- rubidium protactinium fluoride (RbPaF6) (Cmme, orthorhombic), electron transport: HSE06 with spin–orbit coupling (remark: The electrons are so heavy that they may hop rather than move in bands, which the calculation assumes) thermopower at room temperature for a doping level of 1e+18 cm⁻³ -778 μV K⁻¹, thermopower at room temperature for a doping level of 1e+19 cm⁻³ -580 μV K⁻¹, thermopower at room temperature for a doping level of 1e+20 cm⁻³ -381 μV K⁻¹, thermopower at room temperature for a doping level of 1e+21 cm⁻³ -177 μV K⁻¹
- Y2Ir2AlGa2 intermetallic (Cm, monoclinic): vdW-DF-cx calculated band gap Eg 0.0 eV
- GaP0.0625As0.9375–Al0.5In0.5P heterointerface (substrate: GaAs(001)): HSE06 with spin–orbit coupling conduction band step from GaP0.0625As0.9375 to Al0.5In0.5P 0.109 eV, valence band step from Al0.5In0.5P to GaP0.0625As0.9375 0.737 eV, calculated Eg(GaAs0.9375P0.0625) 1.354 eV, calculated Eg(In0.5Al0.5P) 2.199 eV
- tin silicide (Sn2Si3) (Imm2, orthorhombic), at 6 GPa: GGA-PBEsol lowest zone-centre optic mode frequency (negative when imaginary) 23.14 1/cm
- Mg6GeO8 (Fm-3m, cubic): TPSS volume per atom 10 Å³/atom
- BiCuSnS4 (Imma): r2SCAN meta-GGA volume per atom 23 Å³/atom
- samarium nickel silicide (SmNiSi3) (Cmmm, orthorhombic): r2SCAN meta-GGA compression modulus 125 GPa
- Cu2Y2Zn2As3P (Cm, monoclinic), +1% biaxial strain parallel to (001): GGA-PBEsol (remark: without LO-TO splitting) highest Γ-point phonon frequency 294 1/cm
- CrB-type ScSi: r2SCAN meta-GGA a-axis length 3.995 Å, cell parameter along the b axis 9.894 Å, cell length c 3.660 Å [expt.: a = 3.988, b = 9.882, c = 3.659 Å (powder, experimental cell quoted from ICSD 42946, on the paper's own axes)]
- Ga4CdAs4Se (R3m, rhombohedral): HSE06 with spin–orbit coupling intrinsic a-axis conductivity normalised by the relaxation time τ at 600 K 0.00011 ×10¹⁸ per Ω m s, intrinsic a-axis conductivity normalised by the relaxation time τ at 900 K 0.0062 ×10¹⁸ per Ω m s, intrinsic c-axis conductivity normalised by the relaxation time τ at 600 K 8.9e-05 ×10¹⁸ per Ω m s, intrinsic c-axis conductivity normalised by the relaxation time τ at 900 K 0.0049 ×10¹⁸ per Ω m s
- Ti2InN (R-3m): OFR2 density of states N(E) averaged over approximately EF ± 0.2 eV 0.567 states/eV per atom, avg. Fermi velocity vF 2.608 10⁵ m/s, energy relative to the P63/mmc phase 34.64 meV per atom
- CdHg2S2Se (R3m): HSE06 hybrid DFT calculated minimum direct band gap 0.671 eV
- Sr3SnN (Pm-3m): r2SCAN+rVV10 volume-normalized absorption cross section of a small nanosphere in water (400–700 nm) 7.1 μm²/μm³, volume-normalized absorption cross section of a small nanosphere in water (700–1350 nm) 18 μm²/μm³
- Fe3PdB2 (Fmm2): HSE06 hybrid DFT total magnetic moment per atom 1.4 μB per atom
- ScFe3Si2 (P6/mmm): r2SCAN meta-GGA compression modulus 151 GPa
- RbPd2O3 (R-3m): r2SCAN meta-GGA magnitude of the O quadrupole coupling constant 2.90 MHz, highest NQR transition frequency for O 0.768 MHz